Computed values

Ga4InPAs4 (#160) by DFT (PBEsol) -> volume 23 Å³/atom
Pd13Ag3 (Amm2) by r2SCAN meta-GGA -> volume 15 Å³/atom
VSe2 (C2/m) by r2SCAN+rVV10 -> volume 21 Å³/atom
Al2GaBP4 (#160) by r2SCAN meta-GGA -> volume 18 Å³/atom
MgCr2O4 (magnesium chromium oxide) (#63) by revPBE+D3 -> volume 9 Å³/atom; vs experiment: MgCr2O4 (Fd-3m): volume = 10.33 Å³/atom (diffraction)
Ta2Mg5CaO2N6 (#8), no spin by r2SCAN meta-GGA -> volume 11 Å³/atom
Ba-Zn-Ga compound BaZnGa (#194) by r2SCAN meta-GGA -> volume 29 Å³/atom
(N2H6)(C2O2N8) (#2) by r2SCAN+rVV10 -> volume 9 Å³/atom; vs experiment: volume = 8.77 Å³/atom (298 K, diffraction)
InAl2GaAsBi3 (#6) by HSE06 hybrid DFT -> volume 31 Å³/atom
Ge3Bi2Te6 (R3m) by r2SCAN+rVV10 -> volume 31 Å³/atom; vs experiment: volume = 28.37 Å³/atom (diffraction)
KCuF6 (C2/m) by r2SCAN meta-GGA -> volume 14 Å³/atom
RbPtPaS3 (rubidium platinum protactinium sulfide) (#63) by r2SCAN+rVV10 -> volume 24 Å³/atom
Ac2RuO6H (P21/c) by r2SCAN meta-GGA -> volume 14 Å³/atom
ZnMo2O4 (zinc molybdenum oxide) (#216), no spin by r2SCAN+U -> volume 11 Å³/atom
Ti-Mo-Ru compound Ti3MoRu2 (#123) by DFT (PBEsol) -> volume 15 Å³/atom
D022 Al3V (#139) by r2SCAN meta-GGA -> volume 14 Å³/atom
In2MgSiN4 (#121) by r2SCAN meta-GGA -> volume 13 Å³/atom
SrCa2Ga2 (C2/m) by r2SCAN meta-GGA -> volume 32 Å³/atom
Fe9Ge (iron germanide) (#12), at 5 GPa by DFT (PBEsol) -> volume 11 Å³/atom
PbBeF4 (Pnma) by r2SCAN+rVV10 -> volume 14 Å³/atom; vs experiment: volume = 12.91 Å³/atom (diffraction)
Pu-Tl compound PuTl3 (#221) by DFT-LDA -> volume 25 Å³/atom
Zr2SiGe (#225), at 12 GPa by optB88-vdW -> volume 17 Å³/atom
MgAg2GeO4 (#82) by r2SCAN meta-GGA -> volume 14 Å³/atom
Y-Ni-Cu-Al compound Y2NiCu3Al4 (#115) by r2SCAN meta-GGA -> volume 17 Å³/atom
LaBa4SbSe4 (#87) by r2SCAN+rVV10 -> volume 36 Å³/atom
Mo-Ir-Co compound MoIrCo2 (#40) by DFT (PBEsol) -> volume 12 Å³/atom
Ti4In3B2 (titanium indium boride) (#6) by r2SCAN meta-GGA -> volume 16 Å³/atom
Li-Mg-Hg compound LiMg3Hg (#63) by r2SCAN meta-GGA -> volume 20 Å³/atom
wurtzite BeS (#186) by r2SCAN meta-GGA -> volume 14 Å³/atom
Sr6As3O2 (#139) by r2SCAN+rVV10 -> volume 27 Å³/atom
Tl5Cl2Br3 (C2/m) by optB88-vdW -> volume 36 Å³/atom
Ca-Y-Ag-Al compound CaY2Ag2Al7 (#166) by r2SCAN meta-GGA -> volume 20 Å³/atom